First-principles data

| Crystal | Space group | Case | Functional | Remark | Result | measured |
|---|---|---|---|---|---|---|
| BaAl2B2O7 | R32 | on the lattice of BaSb2B2O7 | HSE06 hybrid DFT | - | calculated direct band gap 4.237 eV | unstrained BaAl2B2O7 (R32): optical gap 6.19 eV |
| Hf2TiNiCu2Al3 | No. 38 | - | r2SCAN meta-GGA | - | Ti NQCC (absolute value) 21.5 MHz; highest Ti NQR frequency 4.50 MHz; EFG tensor eigenvalue V_zz for Ni -3.65 ×10²¹ V/m²; Ni-site field-gradient asymmetry parameter 0.10; Ni NQCC (absolute value) 14.3 MHz; highest Ni NQR frequency 7.16 MHz | - |
| Mg5Rh2Ag | Pbam | - | r2SCAN meta-GGA | - | reflectance at 450 nm 53 %; reflectance at 550 nm 51 %; reflectance at 633 nm 52 %; reflectance at 650 nm 53 % | - |
| silver hexacyanocobaltate (Ag3Co(CN)6) | No. 162 | - | r2SCAN meta-GGA | without LO-TO splitting | highest optical phonon frequency at Γ 2266 cm^-1 | highest zone-centre phonon 2205 cm⁻¹ (80 K, Raman spectroscopy) |